First-principles data

compound, symmetry, system, method, remark, result, measured
foordite SnNb₂O₆, -, -, Boltzmann equation in r2SCAN, -, "share of the lattice thermal conductivity that is tunnelling between modes at 300 K by the Boltzmann equation in r2SCAN 24.00 %; ratio of the best direction's lattice thermal conductivity to the worst's at 300 K by the Boltzmann equation in r2SCAN 1.71; lattice thermal conductivity in its worst direction at 300 K by the Boltzmann equation in r2SCAN 1.86 W/(m K); mean width of the phonons, as a share of their frequency, at 300 K by the Boltzmann equation in r2SCAN 4.00 %; mean lattice thermal conductivity in r2SCAN at 300 K 2.5 W/(m K)", -
Sr₂MgHfS₅, #36, -, DFT-r2SCAN, -, volume 24 Å³/atom, -
BaCaZnP₂, #36, "(100) facet, terminated by BaCaZnP₂ over BaCaZnP₂, from the bulk band edges", DFT-HSE06, -, surface electron affinity 2.6 eV, -
Cu₆ZnSn, #187, -, DFT-r2SCAN, -, volume 13 Å³/atom, -
LiCl·H2O, Cmcm, "interstitial O, in the growth that favours it most", r2SCAN with HSE06 band edges, -, formation energy with Fermi level in mid gap 1.71 eV, -
SrMnAl₉, #194, -, DFT-r2SCAN, -, net magnetic moment 0.0 μB/atom, -
CrOF, #31, -, HSE06+D3, -, formation energy -2.6 eV/atom, -
Sc₅Se₂, #15, -, DFT-r2SCAN, -, unscreened plasma energy of free electrons 1.59 eV; least unscreened plasma energy over polarisations 1.36 eV; lowest plasmon 16.16 eV; plasmonic quality −ε1/ε2 at 633 nm 0.04; sunlight absorbed by an opaque piece 50 %; daylight through a 10 nm film 39 %, -
NiPd₂Pt, #123, -, DFT-r2SCAN, -, absorption of a small sphere in water (400 to 700 nm) 15 μm²/μm³; absorption of a small sphere in water (700 to 1350 nm) 2.6 μm²/μm³, -
ScAlWO6, P-31c, -, DFT-r2SCAN, -, "rms displacement at 298 K (Sc, c) 0.065 Å; rms displacement at 298 K (Sc, perpendicular to c) 0.075 Å; rms displacement at 298 K (Al, c) 0.075 Å; rms displacement at 298 K (Al, perpendicular to c) 0.060 Å; rms displacement at 298 K (W, c) 0.065 Å; rms displacement at 298 K (W, perpendicular to c) 0.053 Å", -
YPd₇Te₂, #139, -, DFT-r2SCAN, -, interband ε2 (0.5 eV) 32; interband ε2 (0.75 eV) 26; interband ε2 (1 eV) 26; interband ε2 (1.25 eV) 20; interband ε2 (1.5 eV) 27; interband ε2 (2 eV) 20, -
La₂CoPdGe₄Si₂, #99, periodic 2/2 multilayer, DFT-PBEsol, -, density of states within about 0.4 eV of the Fermi level 0.343 states/eV per atom, -
P-6m2 WC(10-10) on P63/mmc Hf(10-11), -, -, r2SCAN+rVV10, -, work of separation 5.43 J/m²; shortest distance across 2.16 Å; contact potential 1.50 eV, -
HfIr₃/ZnO(0001) contact, -, -, r2SCAN with HSE06 band edges, this method failed its lab check, electron barrier -0.33 eV; hole barrier 2.83 eV, -
zinc-blende ZnS, #216, -, "r2SCAN+rVV10, at 300 K with vibrations", -, volume at 300 K with vibrations by r2SCAN 19.50 Å³ per atom, volume 19.09 Å³/atom (diffraction)
SiC, #186, temp. 600 K, DFT-r2SCAN, -, frequency below which heat is carried (50%) 220 cm-1; frequency below which heat is carried (90%) 388 cm-1, -
CaNi₄O₆, #63, -, r2SCAN+U, -, net magnetic moment 0.5 μB/atom, -
La₅Ni₂In₄, #55, -, DFT-r2SCAN, -, field gradient Vzz (Ni) 6.86 ×10²¹ V/m²; field gradient's asymmetry (Ni) 0.90; quadrupole coupling size (Ni) 26.9 MHz; highest NQR line (Ni) 15.2 MHz, -
C₄O₆, #14, -, HSE06+D3(BJ), -, volume 12 Å³/atom, -
Li₂PdO₂, #71, p-type carriers, HSE06+SOC, -, highest power factor over relaxation time (300 K) 31 ×10¹⁰ W/(m K² s); highest power factor over relaxation time (600 K) 57 ×10¹⁰ W/(m K² s); highest power factor over relaxation time (900 K) 73 ×10¹⁰ W/(m K² s), -
MgHgSe₂, #156, -, r2SCAN+rVV10, -, energy above hull 38 meV/atom; cohesive energy 2.82 eV/atom; density 5.78 g/cm³; formation energy with spin-orbit coupling -0.832 eV/atom, -
LaCr₂Si₂C, #123, -, DFT-r2SCAN, -, field gradient Vzz (La) -7.32 ×10²¹ V/m²; field gradient's asymmetry (La) 0.00; quadrupole coupling size (La) 36.4 MHz; highest NQR line (La) 7.81 MHz; field gradient Vzz (Cr) -4.27 ×10²¹ V/m²; field gradient's asymmetry (Cr) 0.08, -
IOCl, #14, -, r2SCAN+rVV10 shifted to the HSE06 gap, -, refractive index at 589 nm (at 19° from c) 1.96; refractive index at 589 nm (along b) 2.50; refractive index at 589 nm (at 46° from a) 2.65, -
YInS₃, #148, -, DFT-r2SCAN, -, elastic constant (C11) 121 GPa; elastic constant (C12) 68.2 GPa; elastic constant (C13) 56.5 GPa; elastic constant (C33) 110 GPa; elastic constant (C44) 29.4 GPa; elastic constant (C14) 0.7 GPa, -